DFT results

orthorhombic Al1 In3 Sr4 in Pmm2 was studied in r²SCAN, where its nearest neighbours (In–Al) equals 2.95 Å, its nearest neighbours (In–In) equals 3.03 Å, its nearest neighbours (Sr–In) equals 3.45 Å and its nearest neighbours (Sr–Al) equals 3.47 Å.
the interface of In$_x$Ga$_{1-x}$Sb (x = 0.625) with InAs$_{1-x}$Sb$_x$ (x = 0.6875) on a (110) InAs$_{0.3125}$Sb$_{0.6875}$ substrate was studied in HSE06+SOC (remark: a layer has next to no gap), where its electron barrier from the first layer into the second equals -0.293 eV, its hole barrier from the first layer into the second equals 0.135 eV, its computed first layer's gap equals 0.092 eV and its computed second layer's gap equals -0.066 eV.
hexagonal Hf1 Ni2 Si1 in P6$_3$/mmc was studied in r²SCAN, where its wavelength (dip in reflectance) equals 610 nm and its reflectance (dip in reflectance) equals 39 %.
Within r²SCAN, tetragonal Co1 Ga2 La1 Mg1 in P4/mmm is found to have a plasma frequency of 1.66 eV, a rms Fermi velocity of 3.56 ×10⁵ m/s, a resistivity times mean free path of 70.5 ×10⁻¹⁶ Ω m², a lowest plasma frequency of 1.50 eV, a highest plasma frequency of 1.74 eV and a resistivity times mean free path along best axis of 59.2 ×10⁻¹⁶ Ω m².
The (10-10) surface of BeO in P63/m (ending in BeO over Be) was studied in r²SCAN, where its filled surface states above valence top equals 0.29 eV, its empty surface states below conduction bottom equals 0.50 eV and its tensile surface stress averaged over directions equals 0.5 N/m.
Within r²SCAN+rVV10 with HSE06 band edges, S vacancy in AgCdInS3 in Cm (site 2a at 0.5 0 0.25, in the growth that favours it most) is found to have a formation energy with Fermi level at valence band top (charge +2) of 1.33 eV, a formation energy with Fermi level at valence band top (charge 0) of 1.45 eV and a formation energy with Fermi level at valence band top (charge -1) of 3.00 eV.
Within r²SCAN, rhombohedral Nb1 Pd5 in R32 is found to have a nearest neighbours (Pd–Pd) of 2.76 Å and a nearest neighbours (Nb–Pd) of 2.77 Å.
K2NaAlO3 in Cmme was studied in r²SCAN+SOC, where its valence spin splitting equals 0.00 meV, its valence spin splitting coefficient α equals 0.00 eV Å, its conduction spin splitting equals 0.00 meV and its conduction spin splitting coefficient α equals 0.00 eV Å.
orthorhombic Ge2 Pd5 Sr1 in Immm (+2.4% biaxial strain in the (001) plane) was studied in r²SCAN, where its lattice constant a equals 4.076 Å, its lattice constant b equals 7.359 Å, its lattice constant c equals 9.778 Å, its density equals 8.662 g/cm³, its mean distance to the nearest neighbour equals 2.546 Å and its shortest distance from Sr to its first shell of neighbours equals 3.213 Å.
Within PET-OMat-S (machine-learned potential), monoclinic Ge1 Hf1 Si1 Ta1 in P2$_1$/m is found to have an energy of formation of -0.48 eV per atom.
Within r²SCAN, tetragonal F1 Ir1 La1 P1 in P4/nmm is found to have a sunlight absorbed by an opaque piece of 59 %, a daylight through a 10 nm film of 31 %, a width of hyperbolic range of 0.00 eV and a mean interband ε2 from 800 to 2500 nm of 12.
orthorhombic Cr2 O5 in Cmcm was studied in r²SCAN, where its mean field temperature equals 376 K, its Curie Weiss temperature equals -191 K, its magnon bandwidth equals 233 meV, its fastest magnon speed equals 56 km/s and its slowest magnon speed equals 5.1 km/s. When Cr2 O5 (phase not stated) is measured, the Curie-Weiss temperature is -140 K.
monoclinic Ac1 K1 O8 Te2 in C2/m was studied in r²SCAN, where its field gradient Vzz (K) equals 1.98 ×10²¹ V/m², its field gradient's asymmetry (K) equals 0.73, its quadrupole coupling size (K) equals 2.88 MHz, its highest NQR line (K) equals 1.57 MHz, its field gradient Vzz (Ac) equals 17.5 ×10²¹ V/m² and its field gradient's asymmetry (Ac) equals 0.27.
Within r²SCAN-L, AgSb in I41/amd is found to have a density of states within about 0.2 eV of the Fermi level of 0.447 states/eV per atom.
the (001) orthorhombic Gd$_2$TiO$_5$ surface (outermost layer O, subsurface Gd) was studied in r²SCAN, where its filled surface states above valence top equals 0.27 eV, its empty surface states below conduction bottom equals 0.43 eV and its tensile surface stress averaged over directions equals 2.3 N/m.
Hf2AlC in Cmcm was studied in r²SCAN, where its volume equals 15.9 Å³ per atom.
Within r²SCAN+rVV10, the (20-1) monoclinic Sb2 Se3 surface in C2/m (outermost layer Se, subsurface Sb, from the bulk band edges) is found to have a surface ionization energy of 4.84 eV. In experiments on Sb2 Se3 (orthorhombic, Pbnm setting, Pnma), the surface ionisation energy is 5.13 eV ((100) face, XPS valence band edge and secondary electron cut-off).
Within r²SCAN, tetragonal Ca4 N1 Zn2 in I4$_1$/amd is found to have a net moment of 0.00 μB per atom.
PtAu5Zn6 in Immm was studied in r²SCAN, where its electrons per atom (filled shells, Pt 5d) equals 9.4, its band centre from the Fermi level (filled shells, Pt 5d) equals -3.38 eV, its electrons per atom (filled shells, Au 5d) equals 9.8, its band centre from the Fermi level (filled shells, Au 5d) equals -5.12 eV, its electrons per atom (filled shells, Zn 3d) equals 10 and its band centre from the Fermi level (filled shells, Zn 3d) equals -7.83 eV.
Ag2Cu2TiS4 in I-42m was studied in r²SCAN (remark: without LO-TO splitting), where its top optical phonon equals 426 cm⁻¹.
Within r²SCAN, tetragonal Fe1 Nb2 Ni9 in P4/mmm (on the lattice of Zr2FeNi9) is found to have a mean distance to the nearest neighbour of 2.555 Å and a mean distance from the Nb site to its 12 nearest neighbours of 2.597 Å.
Within GGA-PBEsol, Rh3Ag2Sb in P-3m1 (-1.2% biaxial strain in the (0001) plane) is found to have a density of states within about 0.2 eV of the Fermi level of 0.859 states/eV per atom, an energy relative to the unstrained cell of 5.223 meV/atom and a mean in-plane stress, positive in tension of -4.591 GPa.
Within r²SCAN, tetragonal P2 Pa1 in P4/nmm is found to have an interband ε2 (3 eV) of 16 and an interband ε2 (5 eV) of 9.2.
Within optB88-vdW, tetragonal Fe1 Mn1 Ni4 Pd2 in P4/mmm (-0.5% biaxial strain in the (001) plane) is found to have a net moment of 1.19 μB per atom.